Crystal & Symmetry & Case & observed & Theory & Volume [Å³/atom] \\
\hline
AuIn$_{2}$ & Fm$\bar{3}$m & - & volume = 22.91 Å³/atom (diffraction) & PBE & 24.8 \\
B2 MgLa & Pm$\bar{3}$m & [001] axis strained uniaxially by -2% & unstrained MgLa (Pm-3m): volume = 31.29 Å³/atom (diffraction) & LDA & 28.7 \\
LiPdSn2Bi2 & F222 & - & - & PBE & 23.7 \\
Ge5SiC2 & R3m & -1% biaxial strain in the (0001) plane & - & AM05 & 16.7 \\